Computed values

Calculations on rutile NiF2 with optB86b-vdW yield an effective isotropic shear modulus μ of 35.9 GPa, a Young's modulus of a randomly oriented polycrystal of 97.7 GPa, a ν (polycrystalline) of 0.362, a stiffness matrix element C11 of 133 GPa, a stiffness matrix element C12 of 116 GPa and a stiffness matrix element C13 of 91.7 GPa. In the lab, it shows a shear modulus of 45.2 GPa (single crystal, Voigt-Reuss-Hill average of measured single-crystal constants), a Poisson's ratio of 0.331 (rutile, 300 K, Hill average from single-crystal elastic constants, ultrasonic pulse), a C11 of 145 GPa (300 K, ultrasonic pulse superposition), a C12 of 110.4 GPa (300 K, ultrasonic pulse superposition) and a C13 of 90.9 GPa (300 K, ultrasonic pulse superposition).

With HISS, we obtain for Cr7 Ge1 (Pm-3) (+2% biaxial strain in the (111) plane) a calculated band gap E_g of 0.00 eV.

With r²SCAN with HSE06 band edges, we obtain for the Ta vacancy (V_Ta) in B-Ta2O5 an unpaired-spin count for q = +1 of 0.00, an unpaired-spin count for q = 0 of 1, an unpaired-spin count for q = -1 of 2, an unpaired-spin count for q = -2 of 1, an unpaired-spin count for q = -3 of 0.00 and an unpaired-spin count for q = -5 of 0.00.

Calculations on a film of fcc Ag(100) on triclinic Nb2Se9(001) with r²SCAN+rVV10 with HSE06 band edges (remark: this method failed a lab check: a barrier's change between two metals on one substrate) yield an E_c − E_F at the interface of 0.944 eV and an E_F − E_v at the interface of 0.544 eV.

With LDA, we obtain for Ba1 Ga1 Ir1 Ni1 (R3m) a formation energy per atom of -0.28 eV per atom.

Calculations on rocksalt LaS (Fm-3m) with vdW-DF2 yield a bulk modulus K of 70 GPa. Measurements on LaS (Fm-3m) find a bulk modulus of 89 GPa (powder, synchrotron X-ray diffraction in a diamond anvil cell).

With r2SCAN, we obtain for EuSbO2Br (Cmcm) a magnitude of the Sb quadrupole coupling constant of 372 MHz, a Sb NQR frequency ν_NQR (highest line) of 111 MHz, an electric field gradient V_zz at O of 6.01 ×10²¹ V/m², a (V_xx − V_yy)/V_zz at the O site of 0.76, a magnitude of the O quadrupole coupling constant of 3.72 MHz and an O NQR frequency ν_NQR (highest line) of 1.02 MHz.

With r2SCAN, we obtain for MgIr3Ga2 (P4/mmm) a magnitude of the Ga quadrupole coupling constant of 2.27 MHz and a Ga NQR frequency ν_NQR (highest line) of 1.13 MHz.

Calculations on K4 La1 O12 Pu3 (I4/mmm) with r2SCAN yield an energy above hull (E_hull) of 37 meV per atom, an E_coh of 5.29 eV per atom, a mass density of 6.25 g/cm³ and an E_form (SOC) of -2.797 eV per atom.

With PBEsol, we obtain for Ni1 Si1 Ta1 (F-43m) (+2% biaxial strain in the (001) plane, other dimensions held) a lowest optical phonon frequency at Γ (imaginary shown as negative) of 217.6 cm^-1, a phonon-induced electrical resistivity parallel to the basal plane at 300 K of 65.86 uOhm cm, a phonon-limited resistivity along the c axis at 300 K of 63.39 uOhm cm, an e-ph coupling constant of 1.024 and an electronic MFP λ_e (T = 300 K) of 1.627 nm.

Calculations on Cr2 Mo1 O8 Pa1 (C2) with r²SCAN+U yield an electric field gradient V_zz at Mo of -12.0 ×10²¹ V/m², a (V_xx − V_yy)/V_zz at the Mo site of 0.77, a magnitude of the Mo quadrupole coupling constant of 6.41 MHz and a Mo NQR frequency ν_NQR (highest line) of 1.76 MHz.

With r2SCAN, we obtain for the (0001) surface of Nb2V3Mo2 (R-3m) (12.5 Å film) a work function φ of 3.82 eV.